First-principles data

* fcc calcium metal in Fm-3m: revPBE+D3 atomic volume 40.2 A^3/atom [measured: volume 43.63 Å³/atom (299 K, diffraction)]
* SrZnInGe₂ in Imm2: HSE atomic volume 23.3 A^3/atom
* In₆Ga₂Te₅SeS₂ in Cm: rev-vdW-DF2 atomic volume 31.6 A^3/atom
* Ba6SeTe3S2 in C2: PET-MAD-S 1.6 (machine-learned potential) atomic volume 38.7 A^3/atom
* Ho₂AlSi₂ in Immm: r²SCAN atomic volume 19.9 A^3/atom [measured: volume 19.78 Å³/atom (diffraction)]
* Ti3Cu4Si2 in P-62m: GGA-PBEsol atomic volume 13.3 A^3/atom
* α-Mg3Bi2 in P-3m1: optB88-vdW atomic volume 28.3 A^3/atom
* Mg₂ZrLi in P4/mmm: GGA-PBEsol atomic volume 20.8 A^3/atom
* B2AsSb in P-4m2, -1.5% uniaxial strain along [001]: r²SCAN atomic volume 15.7 A^3/atom
* indium orthotantalate in Cmcm, -2.4% biaxial strain parallel to (001): GGA-PBEsol atomic volume 14.4 A^3/atom [measured: unstrained InTaO4 (P2/c): volume 11.98 Å³/atom (diffraction)]
* CePuPBr₂ in P3m1: r²SCAN+rVV10 atomic volume 29.2 A^3/atom
* MgGaAlS₃Te in P1: GGA-PBEsol atomic volume 24.2 A^3/atom
* SmSnF₇ in P2₁/c: r²SCAN atomic volume 15.2 A^3/atom
* La2Ta2(PO4)4(SO4)(SeO4) in P1: HSE atomic volume 16.1 A^3/atom
* MnPt2Zn in P4/mmm: r²SCAN atomic volume 14.5 A^3/atom
* Ta₄W in R-3m, ε_[11-20] = -4.5%, uniaxial: rev-vdW-DF2 atomic volume 17.3 A^3/atom
* LaCe3O4Br4 in Amm2: r²SCAN+rVV10 atomic volume 20.8 A^3/atom
* ZrGaSe in P4/nmm: r²SCAN+rVV10 atomic volume 19.2 A^3/atom
* Sc5GaTe4 in I4/m: r²SCAN atomic volume 24.9 A^3/atom
* A7 elemental antimony: HSE atomic volume 31.2 A^3/atom [measured: volume 30.14 Å³/atom (diffraction)]
* CsRbBr2Cl4 in R-3m, 1 + 1 superlattice: SevenNet-l3i5 (machine-learned potential) atomic volume 35.2 A^3/atom
* Y₂Sc₂Si₂N in I4/mmm: PET-OMat-S (machine-learned potential) atomic volume 19.8 A^3/atom
* MgHgZn2S4 in I-42m: PET-OMat-S (machine-learned potential) atomic volume 22.4 A^3/atom
* Ta₂RhSi₂ in P4/mbm: PET-OMat-S (machine-learned potential) (remark: doubtful: it relaxed to a cell whose proportions differ from the given one's by over 8%) atomic volume 15.2 A^3/atom
* C₁₀H₁₉Cl₂N₅O₂ in P-1: r²SCAN+rVV10 atomic volume 9.1 A^3/atom
* C₁₂H₁₀I₃N₂Sb in P-1: r²SCAN+rVV10 atomic volume 14.7 A^3/atom
* Hf₄FeIr₃ in I4/mmm: HSE (remark: doubtful) atomic volume 17.2 A^3/atom
* Ti4NiAg in P4/mmm, -2% biaxial strain in the (110) plane: r²SCAN atomic volume 15.5 A^3/atom
* MgScGaO₄ in P4₁22: r²SCAN+U atomic volume 11.1 A^3/atom
* EuBi₂O₆ in P-31m: r²SCAN atomic volume 15.4 A^3/atom
* LuMoO4Cl in P-1, -1% biaxial strain in the (001) plane: r²SCAN atomic volume 16.5 A^3/atom
* NiMn₂GeO₆ in R3: r²SCAN+U atomic volume 10.0 A^3/atom